Calculated properties

At the DFT-HSE06 level, Sr2CN2O (R-3m) shows a length of lattice vector a of 3.815 Å, a length of lattice vector c of 24.21 Å, a ρ of 3.775 g cm⁻³ and a mean nearest-neighbor separation of 1.914 Å.
According to DFT-r2SCAN, TiCo2Sn (I4/mmm) has a length of lattice vector a of 4.282 Å, a length of lattice vector c of 6.058 Å, a ρ of 8.505 g cm⁻³, a mean nearest-neighbor separation of 2.622 Å and a mean separation ⟨d⟩ between titanium and its 8 closest neighbors of 2.623 Å. As measured, TiCo2Sn (AlCu2Mn type, Fm-3m) has a density of 8.49 g/cm³ (X-ray density).
According to DFT-PBEsol, an Ag atom occupying an Au lattice site (site 2 of 3) in La2Au4Ga3Al (C222) (1 in every 12 substituted) has a length of lattice vector a of 6.237 Å, a b-axis length of 6.270 Å, a length of lattice vector c of 10.40 Å, a mean dopant–neighbour distance over the 4 closest atoms of 2.621 Å and a lattice volume change on a per-atom basis of 0.051 %.
At the DFT-r2SCAN level, a C atom occupying a N lattice site (site 4 of 5) in Ga5AlN5P (Cm) (10% C doping) shows a length of lattice vector a of 12.32 Å, a b-axis length of 3.203 Å, a length of lattice vector c of 7.898 Å, a mean dopant–neighbour distance over the 4 closest atoms of 1.968 Å and a lattice volume change on a per-atom basis of 0.507 %.
According to r2SCAN+D4, NdN (Fm-3m) has a length of lattice vector a of 5.144 Å. As measured, it has a = 5.132 Å (powder).
At the DFT-PBEsol level, Ni2VPO7 (Cm) (parallel spin configuration) shows a length of lattice vector a of 6.209 Å, a b-axis length of 8.282 Å, a length of lattice vector c of 4.723 Å, a ρ of 4.349 g cm⁻³ and a mean nearest-neighbor separation of 1.683 Å.
At the DFT-r2SCAN level, NiAuAg2 (R3m) shows a length of lattice vector a of 2.846 Å, a length of lattice vector c of 27.10 Å, a ρ of 12.35 g cm⁻³ and a mean nearest-neighbor separation of 2.704 Å.
At the DFT-HSE06 level, Ag2MgSiO4 (I-4) (at 4 GPa) shows a length of lattice vector a of 4.926 Å, a length of lattice vector c of 8.323 Å, a ρ of 5.461 g cm⁻³, a mean nearest-neighbor separation of 1.849 Å, a shortest Mg–neighbor distance in the first coordination shell of 1.925 Å and a d_max from Mg to its first coordination shell of 1.925 Å.
According to DFT-PBEsol, layered lithium niobite has a length of lattice vector a of 2.891 Å and a length of lattice vector c of 10.39 Å. In experiments on it, a = 2.921, c = 10.459 Å (diffraction).
At the r2SCAN0 level, CsSmGeSe4 (P212121) shows a length of lattice vector a of 6.794 Å, a b-axis length of 7.118 Å and a length of lattice vector c of 18.519 Å. Experimentally, it has a = 6.707, b = 7.067, c = 18.334 Å (298 K, diffraction, on the paper's own axes).
According to DFT-r2SCAN, Ag5Al6 (C2/m) has a length of lattice vector a of 9.333 Å, a b-axis length of 2.882 Å and a length of lattice vector c of 13.43 Å.
At the DFT-r2SCAN level, LaNiRuSn2 (P4/nmm) shows a length of lattice vector a of 4.553 Å, a length of lattice vector c of 10.15 Å, a ρ of 8.462 g cm⁻³ and a mean nearest-neighbor separation of 2.718 Å.
According to DFT-r2SCAN, Si substituting for Al in YbAl2 (Fd-3m) (1 in 16) has a length of lattice vector a of 7.795 Å, a mean dopant–neighbour distance over the 6 closest atoms of 2.764 Å and a lattice volume change on a per-atom basis of -1.153 %.
According to DFT-r2SCAN, WPtCu (P4/nmm) has a length of lattice vector a of 2.751 Å, a length of lattice vector c of 11.24 Å, a ρ of 17.27 g cm⁻³ and a mean nearest-neighbor separation of 2.630 Å.
According to r2SCAN+D3(BJ), C8H7NO2 (P21) has a length of lattice vector a of 4.196 Å, a b-axis length of 6.942 Å, a length of lattice vector c of 11.76 Å, a ρ of 1.459 g cm⁻³, a mean nearest-neighbor separation of 1.131 Å and a β (conventional cell) of 97.85 °.
At the DFT-r2SCAN level, a W atom occupying a Mo lattice site in MoCoGa (F-43m) (1 in every 8 substituted) shows a length of lattice vector a of 5.582 Å, a mean dopant–neighbour distance over the 4 closest atoms of 2.417 Å and a lattice volume change on a per-atom basis of 0.036 %.
According to vdW-DF2, Cr3B4 (Immm) has a length of lattice vector a of 2.961 Å, a b-axis length of 2.985 Å and a length of lattice vector c of 13.136 Å. In experiments on Cr3B4 (Immm), a = 2.952, b = 2.986, c = 13.02 Å (diffraction, on the paper's own axes).
At the r2SCAN+rVV10 level, Re2MoTe6 (C2/m) (at 4 GPa) shows a length of lattice vector a of 16.87 Å, a b-axis length of 3.383 Å, a length of lattice vector c of 7.873 Å, a ρ of 9.826 g cm⁻³, a mean nearest-neighbor separation of 2.646 Å and a shortest Mo–neighbor distance in the first coordination shell of 2.728 Å.
According to DFT-r2SCAN, ScInAl2N4 (R-3m) (-3.6% equibiaxial strain in (0001)) has a length of lattice vector a of 2.947 Å, a length of lattice vector c of 30.46 Å, a ρ of 5.865 g cm⁻³, a mean nearest-neighbor separation of 2.081 Å, a shortest In–neighbor distance in the first coordination shell of 2.253 Å and a d_max from In to its first coordination shell of 2.253 Å.
According to DFT-PBEsol, ilmenite-type calcium metastannate has a length of lattice vector a of 5.504 Å and a length of lattice vector c of 15.23 Å. In the lab, it shows a = 5.487, c = 15.287 Å (diffraction).
According to r2SCAN+D3, BaGd2ZnO5 (Pnma) has a length of lattice vector a of 12.423 Å, a b-axis length of 5.749 Å and a length of lattice vector c of 7.118 Å. Measurements on BaGd2ZnO5 (Pnma) find a = 12.497, b = 5.776, c = 7.16 Å (diffraction, on the paper's own axes).
According to r2SCAN+D3(BJ), HfPtSe2Te2 (Cm) has a length of lattice vector a of 6.679 Å, a b-axis length of 3.859 Å, a length of lattice vector c of 12.08 Å, a ρ of 8.394 g cm⁻³, a mean nearest-neighbor separation of 2.666 Å and a mean separation ⟨d⟩ between hafnium and its 6 closest neighbors of 2.775 Å.
According to DFT-r2SCAN, Au3Cu5 (Cmmm) has a length of lattice vector a of 7.474 Å, a b-axis length of 7.722 Å and a length of lattice vector c of 3.833 Å.
At the DFT-r2SCAN level, Sn7Se5Te2 (R-3m) shows a length of lattice vector a of 4.330 Å, a length of lattice vector c of 74.06 Å, a ρ of 6.135 g cm⁻³, a mean nearest-neighbor separation of 3.048 Å, a shortest Te–neighbor distance in the first coordination shell of 3.153 Å and a d_max from Te to its first coordination shell of 3.154 Å.
At the DFT-r2SCAN level, CaRuBN (P4/nmm) shows a length of lattice vector a of 3.586 Å and a length of lattice vector c of 8.034 Å.
According to DFT-r2SCAN, alpha-TiPt (-1% equibiaxial strain in (001)) has a length of lattice vector a of 4.556 Å, a b-axis length of 2.733 Å, a length of lattice vector c of 4.890 Å, a ρ of 13.25 g cm⁻³, a mean nearest-neighbor separation of 2.717 Å and a shortest Ti–neighbor distance in the first coordination shell of 2.717 Å. Experiment gives TiPt (Pmma) a = 4.55 Å (powder, X-ray diffraction, on the paper's own axes).
According to PBE+D3, CsSbS2 (P21/c) has a length of lattice vector a of 7.569 Å, a b-axis length of 9.729 Å, a length of lattice vector c of 7.154 Å and a β of 102.57 °. As measured, it has a = 7.715, c = 7.059 Å (structure determination, on the paper's own axes).
According to DFT-r2SCAN, B2 ScPt (Pm-3m) has a length of lattice vector a of 3.286 Å. As measured, it has a = 3.268 Å.
At the DFT-r2SCAN level, an O atom occupying a F lattice site (site 1 of 6) in PdAgF6 (P-1) (1 in every 36 substituted) shows a length of lattice vector a of 5.037 Å, a b-axis length of 4.987 Å, a length of lattice vector c of 10.24 Å, a mean distance between the dopant and the closest atom of 1.863 Å and a lattice volume change on a per-atom basis of -0.830 %.
According to DFT-HSE06, YLuN2 (P-3m1) (-1.2% equibiaxial strain in (0001)) has a length of lattice vector a of 3.370 Å, a length of lattice vector c of 16.80 Å, a ρ of 8.800 g cm⁻³, a mean nearest-neighbor separation of 2.395 Å, a shortest Y–neighbor distance in the first coordination shell of 2.410 Å and a d_max from Y to its first coordination shell of 2.411 Å.
According to DFT-PBEsol, Au2GeBi2 (P-1) has a length of lattice vector a of 4.232 Å, a b-axis length of 6.310 Å, a length of lattice vector c of 9.249 Å, a ρ of 12.80 g cm⁻³, a mean nearest-neighbor separation of 2.746 Å and a minimum interatomic distance of 2.584 Å.
According to HSEsol, rubidium metaborate (R-3c) has a length of lattice vector a of 13.060 Å and a length of lattice vector c of 7.703 Å. As measured, RbBO2 (R-3c) has a = 13.21, c = 7.78 Å.